GeSi2O6 (C2), neutral Ge vacancy by r2SCAN meta-GGA => vacancy-induced change in total magnetic moment 0.00 μ_B
3R-molybdenum ditelluride by r2SCAN+rVV10+SOC => heat of formation -0.29 eV per atom; vs experiment: MoTe2 (P21/m): formation enthalpy -84 kJ/mol (powder, 298.15 K, quoted from O'Hare and Hope)
monoclinic wolframite-type CuWO4 (P2/c) by r2SCAN meta-GGA (remark: not the ground state) => heat of formation -1.78 eV per atom; vs experiment: CuWO4 (P-1): formation enthalpy -1105 kJ/mol (298 K)
orthorhombic SiS2 (Ibam) by MACE-MPA-0 (a learned potential that was trained on PBE), at its own relaxed structure and not DFT's => V/N 29.4 Å3/atom; vs experiment: volume 24.96 Å³/atom (diffraction)
ScPtAgAl (F-43m) by HSE06 hybrid DFT => heat of formation -0.84 eV per atom
Sm2Tl (Pmmn) by r2SCAN meta-GGA => bulk modulus 54 GPa
cubic La3Cu3Bi4 (I-43d), temperature: 300 K by r2SCAN+rVV10 => median vg (heat carriers) 1.9 km/s
Zr2TiCo6P6 (Fmmm) by optPBE-vdW => net magnetization 0.21 μ_B/atom
trigonal K3BrCl2 (P-3m1) by r2SCAN+rVV10 => ab-plane effective electron mass 0.43 m₀, electron effective mass along c 0.42 m₀
In5P4As (I-4), (100) surface, 9.3 Å film by HSE06 hybrid DFT => VBM depth below vacuum 4.80 eV
monoclinic CuPSe4 (C2/c) by r2SCAN and r2SCAN+rVV10 => maximum polar LO phonon wavenumber 492 cm^-1
monoclinic Ba2Mg3Cu2 (C2/m) by r2SCAN meta-GGA => average QTAIM atomic volume of Ba 32.7 Å3, average QTAIM atomic volume of Mg 16.5 Å3, average QTAIM atomic volume of Cu 39.7 Å3